Computed values

DFT-r2SCAN predicts that tetragonal zinc mercury selenide ZnHgSe2 (P-4m2) has an average volume per atom of 26.0 Å^3/atom. DFT-HSE06 predicts that free carriers (electrons) in rhombohedral rubidium praseodymium sulfide RbPrS2 (R-3m) has a thermoelectric power (TEP) at 300 K with doping of 1e+18 per cubic centimetre of -532 μV K⁻¹, a thermoelectric power (TEP) at 300 K with doping of 1e+19 per cubic centimetre of -335 μV K⁻¹, a thermoelectric power (TEP) at 300 K with doping of 1e+20 per cubic centimetre of -153 μV K⁻¹ and a thermoelectric power (TEP) at 300 K with doping of 1e+21 per cubic centimetre of -42 μV K⁻¹. DFT-r2SCAN gives hexagonal Hf5Sn3 intermetallic (P6_3/mcm) an interband ε2 at 3 eV of 13 and an interband ε2 at 5 eV of 9.7. DFT-r2SCAN gives Ba2Ti3TaAs4O2 (Pmma) a calculated band gap of 0.00 eV. r2SCAN+D4 gives rhombohedral Bi4Se3Te3 (R3m) (remark: doubtful: it includes the strain energy of another functional's geometry) a formation energy per atom of -0.36 eV atom⁻¹. SevenNet-l3i5 (machine-learned potential) gives Zr2Si (P63/mmc) an average volume per atom of 18.9 Å^3/atom. Experiment gives Zr2Si (I4/mcm) a volume of 19.29 Å³/atom (diffraction). DFT-r2SCAN predicts that Ru3PtGa4 (Pmmm) has an average QTAIM atomic volume of Ru of 16.3 Å^3, an average QTAIM atomic volume of Pt of 18.2 Å^3 and an average QTAIM atomic volume of Ga of 10.7 Å^3. r2SCAN+rVV10 gives monoclinic rubidium thallium cadmium bromide Rb2TlCdBr6 (P2_1/c) a N(EF) with SOC of 0.26 per eV per atom. DFT-r2SCAN predicts that tetragonal silver copper manganese selenide AgCu2MnSe4 (I-42m) has a d ln M/d ln V of 1.13 and a hydrostatic bulk modulus of 61.6 GPa. DFT-r2SCAN predicts that orthorhombic yttrium rhodium phosphide Y2RhP (Amm2) has an ε1 at 633 nm of 6.9 and an imaginary part of the relative permittivity at 633 nm of 16. DFT-PBEsol gives tetragonal sodium lithium sulfide NaLiS (P4_2/mmc) a frequency of the lowest Γ-point optical mode (negative values denote imaginary frequencies) of 111.6 cm^-1, an average electronic part of the relative permittivity of 3.700, a static refractive index n(0) averaged over directions of 1.923 and a birefringence (ne − no) of 0.001. DFT-r2SCAN gives cubic MgAg2Au intermetallic (F-43m) an intensity reflection coefficient at 450 nm of 63 %, an intensity reflection coefficient at 550 nm of 83 %, an intensity reflection coefficient at 633 nm of 93 % and an intensity reflection coefficient at 650 nm of 93 %. DFT-r2SCAN gives orthorhombic Sr2PtGa3 intermetallic (Pmm2) a lightness in the CIE L*a*b* color space of 79, a CIELAB red-green coordinate a* of 1, a b* (CIELAB color) of 11 and a CIELAB chroma C* of 11. DFT-r2SCAN predicts that hexagonal barium zinc germanide BaZnGe (P6_3/mmc) has an intensity reflection coefficient at 450 nm of 35 %, an intensity reflection coefficient at 550 nm of 35 %, an intensity reflection coefficient at 633 nm of 48 % and an intensity reflection coefficient at 650 nm of 49 %. DFT-HSE06 gives C8H6Cl2O2 (P-1) a calculated band gap of 4.37 eV. DFT-HSE06 predicts that ZnV3O7 (Pnma) has a maximum absolute local magnetic moment on V (atomic-sphere integration) of 0.72 Bohr magnetons. r2SCAN+D3(BJ) predicts that C18H14N2O2S2 (P21/c) has a calculated band gap of 2.13 eV. Experiment gives it an optical gap of 2.46 eV (diffuse reflectance). r2SCAN+rVV10 predicts that trigonal francium potassium iodide Fr2KI3 (P-3m1) has a me* in the ab plane of 0.34 m₀ and an electron effective mass along c of 0.33 m₀. r2SCAN shifted to the HSE06 gap+SOC gives trigonal rubidium calcium bismuth chloride RbCaBiCl6 (P-31c) an absorption threshold for vertical transitions at α = 1 μm⁻¹ of 4.03 eV, a calculated onset energy in excess of the band gap Eg of 0.03 eV, an absorption threshold for vertical transitions at α = 10 μm⁻¹ of 4.03 eV, a direct-transition absorption coefficient α(589 nm) of 0.00 per μm and an ideal solar cell efficiency for a 0.5 μm thick absorber with direct absorption only of 0.0 %. r2SCAN+rVV10 and r2SCAN predicts that tetragonal silver copper tantalum selenide AgCu2TaSe4 (P-42m) has an elastic constant C11 of 75.9 GPa, an elastic constant C12 of 17.4 GPa, an elastic constant C13 of 14.7 GPa, an elastic constant C33 of 65.1 GPa, an elastic constant C44 of 11.1 GPa and an elastic constant C66 of 20.3 GPa. DFT-PBEsol predicts that the Ti_Cd defect in wurtzite cadmium sulfide (P6_3mc) (5.56% Ti) (remark: doubtful: the moment doesn't fit the electron count, so bands are partly filled on this k-mesh) has a net spin magnetic moment per cell of 1.75 Bohr magnetons and a largest on-site spin moment of 1.212 Bohr magnetons. DFT-PBEsol gives the Ta_Nb defect in hexagonal niobium manganese germanide Nb2Mn3Ge (P6_3/mmc) (1 in 12) a substitution energy E_sub of -0.09 eV. DFT-HSE06 gives CH4N4O2 (Fdd2) a calculated minimum vertical gap between the valence and conduction bands of 4.73 eV and a calculated energy gap including spin-orbit interaction of 4.44 eV. DFT-r2SCAN gives monoclinic Zr2Rh3Zn2 intermetallic (C2/m) a Fermi-level density of states of 0.39 per eV per atom.